Reported measurements

- KMgBi (P4/nmm, Z = 2, 295 K, powder X-ray diffraction): unit cell volume (measured) 199.5 Å³, or 33.26 Å³ per atom
- IrSc (CsCl type, Pm-3m, Z = 1): unit cell volume (measured) 32.92 Å³, or 16.46 Å³ per atom
- CrCl3 (rhombohedral, R-3, hexagonal axes, Z = 6, powder, 100 K, hexagonal setting, neutron diffraction): unit cell volume (measured) 528.6 Å³, or 22.02 Å³ per atom
- GdB12 (UB12 type, Fm-3m, 52 atoms per cell, powder, synthesised under high pressure): unit cell volume (measured) 425.9 Å³, or 8.19 Å³ per atom
- SrRu2O6 (P-31m, Z = 1, 293 K, X-ray powder diffraction): unit cell volume (measured) 122.5 Å³, or 13.61 Å³ per atom
- NaAlP2O7 (P21/c, Z = 4, diffraction): unit cell volume (measured) 481.1 Å³, or 10.93 Å³ per atom
- C5H5N (P-1, Z = 4, 123 K, diffraction): unit cell volume (measured) 415.8 Å³, or 9.45 Å³ per atom
- CeRhSi3 (I4mm, 10 atoms per cell, polycrystal, 295 K, powder X-ray diffraction): unit cell volume (measured) 175.5 Å³, or 17.55 Å³ per atom
- MoF6 (Pnma, 28 atoms per cell, diffraction): unit cell volume (measured) 398 Å³, or 14.21 Å³ per atom
- CeOs4B4 (NdCo4B4 type, P42/n, Z = 2, X-ray diffraction): unit cell volume (measured) 227.6 Å³, or 12.64 Å³ per atom
- Fe2VAl (Fm-3m, 16 atoms per cell, polycrystal, 50 K, neutron powder diffraction): unit cell volume (measured) 190.3 Å³, or 11.90 Å³ per atom
- ThAs (Fm-3m, Z = 4, diffraction): unit cell volume (measured) 213 Å³, or 26.62 Å³ per atom
- H15RhBr3N5 (Pnma, 96 atoms per cell, diffraction): unit cell volume (measured) 1042 Å³, or 10.86 Å³ per atom
- RbCeSe2 (R-3m, hexagonal axes, 12 atoms per cell, 153 K, diffraction): unit cell volume (measured) 394.3 Å³, or 32.86 Å³ per atom
- BPO4 (tetragonal, ordered low-cristobalite superstructure, I-4, 12 atoms per cell, powder X-ray diffraction): unit cell volume (measured) 125.1 Å³, or 10.42 Å³ per atom
- NbTe4 (P4/mcc, Z = 2, subcell of superstructure): unit cell volume (measured) 288.8 Å³, or 28.88 Å³ per atom